[GW (G₀W₀@PBEsol)] cubic FeNbSb (space group F-43m): calculated energy band gap = 0.36 eV [experiment: band gap 0.41 eV (room-temperature FTIR reflectance)]
[DFT (PBEsol)] cubic Cl6Cs2Pb (space group Fm-3m), -2.4% biaxial strain in the (001) plane: calculated energy band gap = 1.16 eV